Calculated properties

Compound & Symmetry & System & Theory & Remark & Result & lab value \\
\hline
orthorhombic ordered In$_{0.2}$Al$_{0.8}$N & Imm2 & - & GGA-PBEsol & without LO-TO splitting & highest-frequency Γ mode without LO–TO splitting 765 cm^-1 & - \\
tetragonal Al$_{2}$CS & P$\bar{4}$m2 & - & r2SCAN + spin-orbit coupling & The undoped crystal's own electrons and holes change the coefficient by 10 μV/K or more up to 10¹⁸ per cm³ at 900 K, and the second set's often at heavier doping and lower temperature too. Those values hang on the gap, and on giving electrons and holes the same relaxation time. r2SCAN usually makes a gap too narrow. HSE06 gives these bands a gap of 1.18 eV & undoped a-axis Seebeck coefficient at 600 K -412 μV K⁻¹; undoped a-axis Seebeck coefficient at 900 K -246 μV K⁻¹; intrinsic S$_{cc}$(600 K) -259 μV K⁻¹; intrinsic S$_{cc}$(900 K) -209 μV K⁻¹ & - \\
cubic MgNiCuIn & F$\bar{4}$3m & - & r²SCAN & - & density of electronic states at ε$_{F}$ 0.36 per eV per atom & - \\
cubic K$_{2}$LaAtO$_{6}$ & Fm$\bar{3}$m & - & r²SCAN & - & mean K Bader volume 19.1 Å3; mean La Bader volume 18.2 Å3; mean At Bader volume 11.1 Å3; mean O Bader volume 16.1 Å3 & - \\
monoclinic BaLaAu$_{2}$ & P2$_{1}$/m & - & r²SCAN & - & number of 5d electrons per gold atom in filled states 9.7; centroid of the occupied Au 5d PDOS (E$_{F}$ = 0) -4.81 eV & - \\
rhombohedral Ca$_{2}$Pd$_{3}$Sb & R$\bar{3}$m & - & r²SCAN & - & ρλ along the c-axis 10.69 10⁻¹⁶ Ω m² & - \\
hexagonal Nb$_{4}$AlC$_{3}$ & P6$_{3}$/mmc & - & r2SCAN, from the Fermi surface & - & directionally averaged Drude plasma energy 3.08 eV & - \\
PbCl2-type BaF$_{2}$ & - & - & r²SCAN & - & Debye temperature from elastic constants 252.5 K & BaF2 (Fm-3m): Debye temperature = 282 K (from elastic constants, ultrasonic elastic constants at low temperature) \\
orthorhombic Rh$_{2}$AgZn$_{3}$ & Cmmm & - & r²SCAN & - & real part ε$_{1}$ of the complex permittivity for 633 nm light -3.2; imaginary part of the relative permittivity at 633 nm 19 & - \\
cubic Ge$_{3}$As$_{4}$ & P$\bar{4}$3m & - & HSE & - & calculated E$_{g}$ 0.64 eV & - \\
tetragonal MnRuAl & P4/nmm & - & PBEsol+DMFT & - & calculated E$_{g}$ 0.00 eV & - \\
olivine-type Ca$_{2}$SiSe$_{4}$ & - & - & HSEsol, of the electrons alone, at long wavelengths & - & birefringence δ 0.089; refraction index 2.154 & - \\
orthorhombic TlFe$_{2}$Se$_{2}$ & Cmcm & - & r²SCAN & - & electron DOS effective mass 5.5 m0; 300 K effective density of conduction-band states N$_{C}$ 3.2e+20 cm⁻³; energy distance to the next-lowest conduction band with the same spin orientation 0.00 eV; hole effective mass 1.9 m0; density-of-states mass m$_{d}$* for holes 6.8 m0; N$_{V}$ (300 K) 4.5e+20 cm⁻³ & - \\
melt-quenched amorphous silicon lanthanum oxynitride (Si$_{0.73}$La$_{0.27}$O$_{0.369}$N$_{0.997}$) & - & - & r²SCAN & a learned potential made the glass & static relative permittivity 13.291 & - \\
barite-type SrSO$_{4}$ & - & - & optB86b-vdW & - & formation enthalpy -2.36 eV per atom & formation enthalpy = -345.3 kcal/mol (celestite, 298 K) \\
Ba2AlNbO6 & P63mc & interstitial F & r2SCAN, against HSE06's band edges & - & donor CTL below the CB minimum 2.08 eV; acceptor CTL w.r.t. VBM 2.21 eV; energy separation between the deepest defect level and the nearest band edge 2.08 eV & - \\